Li4NiPdAs4 in C2/m; DFT-PBEsol; DOS within ~0.2 eV of EF: 0.195 states/eV per atom
face-centered cubic aluminum, -0.5% equibiaxial strain in (110); DFT-PBEsol; DOS within ~0.2 eV of EF: 0.406 states/eV per atom; average Fermi velocity: 14.26 10⁵ m/s; Drude ħω_p (rms average over x, y and z): 12.42 eV; ⟨ρλ⟩ (orientational average): 5.035 10⁻¹⁶ Ω m² [lab value: unstrained Al (Fm-3m): plasma energy = 15 eV, product of resistivity and mean free path = 7.6 10⁻¹⁶ Ω m² (single crystal, by Fuchs' model, residual resistivity against thickness)]
LiGa in Fd-3m, -1% equibiaxial strain in (001); DFT-PBE (remark: doubtful); DOS within ~0.2 eV of EF: 0.154 states/eV per atom
YRh2Ge2 in I4/mmm; DFT (r2SCAN); DOS within ~0.2 eV of EF: 0.452 states/eV per atom
Ru2Ir in P-3m1; DFT-PBEsol; DOS within ~0.2 eV of EF: 0.893 states/eV per atom; average Fermi velocity: 5.968 10⁵ m/s; shear modulus (VRH average): 236.5 GPa; isotropic Young's modulus in the Voigt–Reuss–Hill (VRH) scheme: 582.2 GPa; elastic constant C11: 715.2 GPa; elastic constant C12: 204.8 GPa
rock-salt HfC in Fm-3m, at 12 GPa; DFT-PBE; DOS within ~0.2 eV of EF: 0.140 states/eV per atom
RhCuIn2 in P4/mmm; DFT (LDA); DOS within ~0.2 eV of EF: 0.462 states/eV per atom; average Fermi velocity: 5.678 10⁵ m/s
CsCl-type MgLa, uniaxial strain ∥ [001]: +2%, transverse dimensions constant; DFT-PBE; DOS within ~0.2 eV of EF: 1.014 states/eV per atom; average Fermi velocity: 3.547 10⁵ m/s; E(ε) − E(0): 2.356 meV atom⁻¹; applied uniaxial stress (σ > 0 for tension): 1.039 GPa
WVS4, two-dimensional crystal, +3% in-plane biaxial strain; WC; DOS within ~0.2 eV of EF: 0.468 states/eV per atom
Nb2CSn in P63/mmc, cell parameters taken from Nb2CAs; DFT (r2SCAN); DOS within ~0.2 eV of EF: 0.274 states/eV per atom
Zr2Ni in I4/mcm; DFT (r2SCAN); DOS within ~0.2 eV of EF: 0.931 states/eV per atom; Drude ħω_p (rms average over x, y and z): 3.073 eV; intraband plasma energy for polarisation parallel to the basal plane: 3.285 eV; Drude plasma energy ħω_p along the c axis: 2.599 eV; ⟨ρλ⟩ (orientational average): 14.46 10⁻¹⁶ Ω m²; in-plane ρ0 × λ (⊥ c): 13.33 10⁻¹⁶ Ω m²
ReB4 in Immm, +2.25% biaxial strain in the (010) plane; DFT-PBEsol; DOS within ~0.2 eV of EF: 0.224 states/eV per atom
D022 NbGa3; DFT (r2SCAN); DOS within ~0.2 eV of EF: 0.134 states/eV per atom
MoGe in P-6m2; revPBE; DOS within ~0.2 eV of EF: 0.380 states/eV per atom; average Fermi velocity: 4.108 10⁵ m/s; Drude ħω_p (rms average over x, y and z): 3.220 eV; intraband plasma energy for polarisation parallel to the basal plane: 2.788 eV; Drude plasma energy ħω_p along the c axis: 3.945 eV; ⟨ρλ⟩ (orientational average): 20.04 10⁻¹⁶ Ω m²
alpha-gallium, -0.5% [100] uniaxial strain; DFT-PBEsol; DOS within ~0.2 eV of EF: 0.213 states/eV per atom; average Fermi velocity: 7.947 10⁵ m/s; Drude ħω_p (rms average over x, y and z): 6.333 eV; ⟨ρλ⟩ (orientational average): 15.14 10⁻¹⁶ Ω m²
TiZr2N3 in I4/mmm; DFT-PBEsol; DOS within ~0.2 eV of EF: 0.371 states/eV per atom; shear modulus (VRH average): 165.6 GPa; isotropic Young's modulus in the Voigt–Reuss–Hill (VRH) scheme: 411.6 GPa; elastic constant C11: 489.5 GPa; elastic constant C12: 215.6 GPa; elastic constant C13: 111.3 GPa
SrInVO4 in I4mm, at 2.5 GPa; DFT-PBEsol; DOS within ~0.2 eV of EF: 0.347 states/eV per atom
hcp Cd in P63/mmc; DFT-PBEsol (remark: doubtful: the k-mesh, or the interpolation on it, may be too coarse); DOS within ~0.2 eV of EF: 0.282 states/eV per atom; average Fermi velocity: 11.83 10⁵ m/s; shear modulus (VRH average): 9.95 GPa; isotropic Young's modulus in the Voigt–Reuss–Hill (VRH) scheme: 28.27 GPa; elastic constant C11: 82.93 GPa; elastic constant C12: 54.36 GPa [lab value: shear modulus = 24.1 GPa, Young's modulus = 60 GPa (293 K), C11 = 115.8 GPa (hcp, single crystal), C12 = 39.5 GPa (hcp, single crystal, 300 K, adiabatic)]
Al2SbP in R-3m; DFT-PBEsol; DOS within ~0.2 eV of EF: 0.366 states/eV per atom; average Fermi velocity: 8.780 10⁵ m/s; Drude ħω_p (rms average over x, y and z): 6.694 eV; intraband plasma energy for polarisation parallel to the basal plane: 6.955 eV; Drude plasma energy ħω_p along the c axis: 6.138 eV; ⟨ρλ⟩ (orientational average): 10.97 10⁻¹⁶ Ω m²
tetragonal lanthanum dicarbide, +1% [110] uniaxial strain; DFT (r2SCAN); DOS within ~0.2 eV of EF: 0.316 states/eV per atom; average Fermi velocity: 7.677 10⁵ m/s; Drude ħω_p (rms average over x, y and z): 5.877 eV; ⟨ρλ⟩ (orientational average): 12.32 10⁻¹⁶ Ω m²
LuCuSn in P63mc, -0.8% equibiaxial strain in (10-10); vdW-DF-C09; DOS within ~0.2 eV of EF: 0.159 states/eV per atom; E(ε) − E(0): 1.519 meV atom⁻¹; direction-averaged in-plane stress σip (positive for tension): -1.542 GPa
NbAlC in P4/nmm; DFT-PBEsol; DOS within ~0.2 eV of EF: 0.441 states/eV per atom; Drude ħω_p (rms average over x, y and z): 5.799 eV; intraband plasma energy for polarisation parallel to the basal plane: 6.355 eV; Drude plasma energy ħω_p along the c axis: 4.484 eV; ⟨ρλ⟩ (orientational average): 10.10 10⁻¹⁶ Ω m²; in-plane ρ0 × λ (⊥ c): 8.577 10⁻¹⁶ Ω m²
rutile-type iridium dioxide, +2.4% equibiaxial strain in (001); DFT (LDA); DOS within ~0.2 eV of EF: 0.502 states/eV per atom
ZrTiN in P4/nmm; DFT-PBE; DOS within ~0.2 eV of EF: 0.812 states/eV per atom